1. Ir3Mn in P4/mmm: PBEsol+DMFT (remark: not the ground state) electronic heat capacity coefficient γ 23.804 mJ/(mol K²)
2. Pt2Ti2VS10 in P-3m1: PBEsol+DMFT electronic heat capacity coefficient γ 35.18 mJ/(mol K²)
3. In3ScY2Se6 in C2/m: r²SCAN+rVV10 vibrational entropy (50 K) 100 J/(mol K), vibrational entropy (100 K) 232 J/(mol K), vibrational entropy (200 K) 413 J/(mol K), vibrational entropy (298 K) 527 J/(mol K), vibrational entropy (600 K) 732 J/(mol K), vibrational entropy (1000 K) 884 J/(mol K)
4. MoNi6Pd in P4/mmm: DFT (r2SCAN) energy above hull 52 meV/atom, cohesive energy 4.69 eV/atom, states at Fermi level 0.57 per eV per atom, unenhanced Sommerfeld coefficient 10.72 mJ/(mol K²), density 9.91 g/cm³
5. dimorphite (tetraarsenic trisulfide) (As4S3): r²SCAN+rVV10, harmonic, at constant volume harmonic heat capacity at 298 K by r2SCAN 158.2 J/(mol K)
6. GaGeMoO6 in P42nm: r²SCAN+U isochoric heat capacity (50 K) 12.6 J/(mol K), isochoric heat capacity (100 K) 50.4 J/(mol K), isochoric heat capacity (200 K) 119.7 J/(mol K), isochoric heat capacity (298 K) 160.2 J/(mol K), isochoric heat capacity (600 K) 204.3 J/(mol K), isochoric heat capacity (1000 K) 216.9 J/(mol K)
7. Hf2Nb2VN5 in P3m1: PBEsol+DMFT electronic heat capacity coefficient γ 10.76 mJ/(mol K²)
8. RhLi7O6 in R3: DFT (r2SCAN) energy above hull 42 meV/atom, cohesive energy 4.12 eV/atom, states at Fermi level 0.27 per eV per atom, unenhanced Sommerfeld coefficient 9.0 mJ/(mol K²), density 3.33 g/cm³
9. Sn6ScSr3 in R-3c: DFT (r2SCAN) energy above hull 74 meV/atom, cohesive energy 3.48 eV/atom, states at Fermi level 0.55 per eV per atom, unenhanced Sommerfeld coefficient 12.9 mJ/(mol K²), density 5.60 g/cm³, formation energy with spin-orbit coupling -0.589 eV/atom
10. AlMn5Ti4 in P4/m, double counting: fixed, bands: r2scan, kelvin: 600: r²SCAN+DMFT at 600 K with a fixed double counting magnetic ions' share of the states at the poorer edge of the gap by DMFT, taken as 0 if there is no gap or a wide band sets it 0.00 %, electronic heat capacity coefficient by DMFT 86 mJ/(mol K²)
11. GaIrCoTi in F-43m: DFT (r2SCAN) energy above hull 0.0 meV/atom, cohesive energy 5.57 eV/atom, states at Fermi level 0.30 per eV per atom, unenhanced Sommerfeld coefficient 2.88 mJ/(mol K²), density 11.32 g/cm³, formation energy with spin-orbit coupling -0.716 eV/atom
12. VSb2 (vanadium diantimonide) in I4/mcm, under biaxial strain of -2% in the (110) plane: PBEsol+DMFT electronic heat capacity coefficient γ 9.255 mJ/(mol K²)
13. WAg3Br2Cl6 in C2/m: r²SCAN+U+rVV10 energy above hull 16 meV/atom, states at Fermi level 0.36 per eV per atom, unenhanced Sommerfeld coefficient 10.3 mJ/(mol K²), density 4.93 g/cm³, states at Fermi level with spin-orbit coupling 0.37 per eV per atom
14. Ca3InP in C2/m: r²SCAN+rVV10 energy above hull 91 meV/atom, cohesive energy 3.41 eV/atom, states at Fermi level 0.30 per eV per atom, unenhanced Sommerfeld coefficient 3.50 mJ/(mol K²), density 2.92 g/cm³
15. Ti4N3SO in Cm, under biaxial strain of -0.8% in the (001) plane: PBEsol+DMFT electronic heat capacity coefficient γ 10.683 mJ/(mol K²)
16. SnZnCa in P63mc: DFT (r2SCAN) isochoric heat capacity (50 K) 27.6 J/(mol K), isochoric heat capacity (100 K) 54.0 J/(mol K), isochoric heat capacity (200 K) 68.4 J/(mol K), isochoric heat capacity (298 K) 72.0 J/(mol K), isochoric heat capacity (600 K) 74.1 J/(mol K), isochoric heat capacity (1000 K) 74.7 J/(mol K)
17. SnPdGe in Pmn21: PET-MAD, harmonic, at constant volume, on a structure that the potential relaxed and DFT didn't harmonic heat capacity at 298 K by a learned potential 72.3 J/(mol K)
18. In5AuCa in P4/mmm: DFT (r2SCAN) energy above hull 41 meV/atom, cohesive energy 2.85 eV/atom, states at Fermi level 0.41 per eV per atom, unenhanced Sommerfeld coefficient 6.79 mJ/(mol K²), density 7.73 g/cm³, formation energy with spin-orbit coupling -0.356 eV/atom
19. CuYO3 in Pbcm: DFT (r2SCAN) vibrational entropy (50 K) 4.0 J/(mol K), vibrational entropy (100 K) 20.0 J/(mol K), vibrational entropy (200 K) 58.5 J/(mol K), vibrational entropy (298 K) 93.0 J/(mol K), vibrational entropy (600 K) 167.5 J/(mol K), vibrational entropy (1000 K) 228.5 J/(mol K)
20. ordered Hf1.5Zr1.5In in Pmmm: DFT (r2SCAN) energy above hull 6 meV/atom, cohesive energy 5.36 eV/atom, states at Fermi level 0.75 per eV per atom, unenhanced Sommerfeld coefficient 7.04 mJ/(mol K²), density 9.85 g/cm³, formation energy with spin-orbit coupling -0.238 eV/atom
21. Cs2KFeF6 in Fm-3m: r²SCAN+U vibrational entropy (50 K) 50 J/(mol K), vibrational entropy (100 K) 129 J/(mol K), vibrational entropy (200 K) 251 J/(mol K), vibrational entropy (298 K) 336 J/(mol K), vibrational entropy (600 K) 501 J/(mol K), vibrational entropy (1000 K) 626 J/(mol K)
22. pyrite-type zinc diselenide (ZnSe2): r²SCAN+rVV10, harmonic ratio of the lowest phonon gap's upper edge to its lower (1 if there is no gap) by r2SCAN 1.44, zero-point energy by r2SCAN 25.5 meV per atom, vibrational entropy at 298 K by r2SCAN 115.2 J/(mol K)
23. InNi3 in P63/mmc, at p = 12 GPa: PBEsol+DMFT electronic heat capacity coefficient γ 24.028 mJ/(mol K²) [lab value: InNi3 (P63/mmc): Sommerfeld coefficient 51.6 mJ/(mol K²) (with the phonons' share taken from Ni₃Sn, at a low temperature, from the heat capacity, on a sintered polycrystal)]
24. Pd8Sc in I4/mmm: PBEsol+DMFT electronic heat capacity coefficient γ 19.512 mJ/(mol K²)
25. NiAs-type barium monoxide (BaO) in P63/mmc: DFT-PBEsol lowest optical phonon at the zone centre (negative if imaginary) 81.80 cm⁻¹, mean linear thermal expansion coefficient at 300 K 15.63 10⁻⁶/K, thermal expansion coefficient across the c axis at 300 K 16.14 10⁻⁶/K, thermal expansion coefficient along the c axis at 300 K 14.63 10⁻⁶/K, mean Grüneisen parameter at 300 K 1.840, heat capacity at constant pressure at 300 K 47.64 J/(mol K) [lab value: BaO (Fm-3m): linear thermal expansion coefficient 12.8 10⁻⁶/K, linear thermal expansion coefficient 17.8 10⁻⁶/K (mean), heat capacity 47.78 J/(mol K); BaO (NaCl type, Fm-3m): linear thermal expansion coefficient 12.8 10⁻⁶/K (mean coefficient on heating, labelled alpha-1000); BaO (rock salt, Fm-3m): Grüneisen parameter 1.598 (296 K)]
26. Pd5Fe in Cmmm: DFT (r2SCAN) isochoric heat capacity (50 K) 46.2 J/(mol K), isochoric heat capacity (100 K) 103.2 J/(mol K), isochoric heat capacity (200 K) 135.6 J/(mol K), isochoric heat capacity (298 K) 142.8 J/(mol K), isochoric heat capacity (600 K) 148.2 J/(mol K), isochoric heat capacity (1000 K) 148.8 J/(mol K)
27. Ni2BiPTe2 in Pm: PBEsol+DMFT electronic heat capacity coefficient γ 6.858 mJ/(mol K²)
28. Sn2Mg3La in C2/m: DFT (r2SCAN) energy above hull 83 meV/atom, cohesive energy 3.02 eV/atom, states at Fermi level 0.46 per eV per atom, unenhanced Sommerfeld coefficient 6.48 mJ/(mol K²), density 4.77 g/cm³, formation energy with spin-orbit coupling -0.424 eV/atom
29. V2NbZrGe2 in P4mm: PBEsol+DMFT electronic heat capacity coefficient γ 7.986 mJ/(mol K²)
30. MgY3N in R-3c: DFT (r2SCAN) energy above hull 0.0 meV/atom, cohesive energy 4.60 eV/atom, states at Fermi level 0.51 per eV per atom, unenhanced Sommerfeld coefficient 6.00 mJ/(mol K²), density 4.37 g/cm³
31. AlIr3La2Si4 in P-4m2: DFT (r2SCAN) energy above hull 59 meV/atom, cohesive energy 6.11 eV/atom, states at Fermi level 0.55 per eV per atom, unenhanced Sommerfeld coefficient 13.0 mJ/(mol K²), density 9.17 g/cm³, formation energy with spin-orbit coupling -0.958 eV/atom
32. zirconium hafnium barium oxide glass (Hf/(Zr+Hf+Ba) = 0.38, Ba/(Zr+Hf+Ba) = 0.08): r²SCAN+rVV10 (remark: a learned potential made the glass) vibrational entropy at 300 K 2.44 k_B per atom, zero-point energy 66.2 meV/atom